Calculated properties

formula & space group & system & method & remark & result & experiment \\
\hline
Pt6InSb & P4/mmm, No. 123 & - & r²SCAN & - & interband part of Im ε(ω) at a photon energy of 0.5 eV 15; interband part of Im ε(ω) at a photon energy of 0.75 eV 22; interband part of Im ε(ω) at a photon energy of 1 eV 22; interband part of Im ε(ω) at a photon energy of 1.25 eV 24; interband part of Im ε(ω) at a photon energy of 1.5 eV 35; interband part of Im ε(ω) at a photon energy of 2 eV 38 & - \\
I41/amd TiO2(101) on Pm-3m LaAlO3(110) & - & - & r2SCAN+rVV10 with HSE06 band edges & - & valence band offset ΔEv (positive if lower in the substrate) -0.22 eV; conduction band offset ΔEc (positive if lower in the substrate) -1.50 eV & - \\
Sr2YBiCu2O7 & Ima2, No. 46 & - & r²SCAN & - & E_hull 28 meV per atom; cohesive energy per atom 5.07 eV/atom; volumetric mass density 6.60 g/cm3; spin-orbit-corrected formation energy per atom -2.141 eV/atom & - \\
CoCuGa3 & P3m1 & - & the RPA on formation and cohesion (on r2SCAN's orbitals) & from ferromagnetic hcp Co & E_f (RPA) -0.23 eV/atom & - \\
InAl4BSb6 & P3m1, No. 156 & - & r²SCAN & - & lowest optical phonon frequency at Γ (imaginary shown as negative) 29.28 cm⁻¹ & - \\
amorphous Ge14Si11Se75 & - & - & r2SCAN+D3 & a learned potential made the glass & formation energy E_f -0.201 eV/atom & - \\
Cs3AlBi2 & Ibam, No. 72 & - & r2SCAN+rVV10 & - & heat of formation -0.49 eV/atom & - \\
CsHgAuSe2 & Cmme, No. 67 & - & r2SCAN+rVV10 & - & volume 30.6 Å3/atom & - \\
NiPdAl2 & P4/mmm, No. 123 & - & r²SCAN & - & reflectance (λ = 450 nm) 44 %; reflectance (λ = 550 nm) 27 %; reflectance (λ = 633 nm) 39 %; reflectance (λ = 650 nm) 46 % & - \\
TiNiP2 & Pnma, No. 62 & - & r²SCAN & - & mean ε2 over 800–2500 nm (interband only, no Drude term) 33 & - \\
cubic CdSe(100) with an YInO3(10-10) overlayer & - & - & r2SCAN+rVV10 with HSE06 band edges & - & valence band offset ΔEv (positive if lower in the substrate) -1.38 eV; conduction band offset ΔEc (positive if lower in the substrate) 0.805 eV & - \\
Ba6Sc2Al4O15 & P2/c, No. 13 & electron self-trapping & r²SCAN & the carrier may be free & self-trapping energy 0.38 eV; level position below the CBM 1.62 eV; lattice distortion energy 1.24 eV & - \\
MoAs2 & C2/m & at 5 GPa & r²SCAN & - & lattice parameter a 8.990 Å; b lattice parameter 3.283 Å; c 7.674 Å; volumetric mass density 8.268 g/cm3; mean nearest-neighbour distance 2.519 Å; d_min(Mo–first shell) 2.555 Å & MoAs2 (C2/m): a = 9.064, b = 3.295, c = 7.715 Å (on the paper's own axes) \\
CaAl2S4 & I422 & - & PET-OMAD-S (machine-learned potential) & without LO-TO splitting & highest optical phonon frequency at Γ 501 cm⁻¹ & - \\
CaTa2O6 & Pmn21 & - & r2SCANh & - & heat of formation -3.23 eV/atom & - \\
EuSnTeO6 & P312 & - & r²SCAN & - & average partial charge on europium by Bader partitioning 1.85 e; average partial charge on tin by Bader partitioning 2.54 e; average partial charge on tellurium by Bader partitioning 3.28 e; average partial charge on oxygen by Bader partitioning -1.28 e & - \\
ScSnF7 & P2_1, No. 4 & - & r²SCAN & - & elastic stiffness constant C11 68.7 GPa; elastic stiffness constant C12 16.0 GPa; elastic stiffness constant C13 20.1 GPa; elastic stiffness constant C22 69.2 GPa; elastic stiffness constant C23 21.2 GPa; elastic stiffness constant C33 115 GPa & - \\
TiS2 & R-3m, No. 166 & Si_Ti center, at the chemical potential limit most favorable to the defect & r2SCAN+rVV10 with HSE06 band edges & - & formation energy in the +2 charge state with the Fermi level at the valence band maximum 1.72 eV; formation energy in the 0 charge state with the Fermi level at the valence band maximum 0.89 eV & - \\
Sr3P4 & Fdd2, No. 43 & - & r2SCAN and r2SCAN+rVV10 & signs depend on the cell's orientation & electro-optic coefficient r23 -1.14 pm/V; electro-optic coefficient r51 1.07 pm/V; electro-optic coefficient r13 0.65 pm/V; electro-optic coefficient r33 0.37 pm/V; electro-optic coefficient r42 0.07 pm/V & - \\
Sc3Rh4Bi & R-3m, No. 166 & - & r²SCAN & - & modulus of rigidity (G) 19.3 GPa; Young's modulus 55.3 GPa; transverse contraction ratio 0.43; volumetric mass density 9.17 g/cm3; bulk modulus B 139 GPa; universal anisotropy index (5G_V/GR + KV/KR − 6) 36 & - \\
Cu6Ge5O14(CO4) & P1 & - & r2SCANh & - & magnetic moment 0.00 μ_B/atom & - \\
SrAgScTe2Se & Cmcm & - & r2SCAN+rVV10 & - & volume 26.9 Å3/atom & - \\
Hf2Ni3CuIn2 & P3m1, No. 156 & - & r²SCAN & - & hafnium 5d density of states at the Fermi energy per eV per hafnium atom 0.57; nickel 3d density of states at the Fermi energy per eV per nickel atom 0.38; copper 3d density of states at the Fermi energy per eV per copper atom 0.092; indium 5s density of states at the Fermi energy per eV per indium atom 0.015; indium 5p density of states at the Fermi energy per eV per indium atom 0.34 & - \\
La2YSn2 & P4/mbm, No. 127 & - & r²SCAN & - & volumetric mass density 6.25 g/cm3 & - \\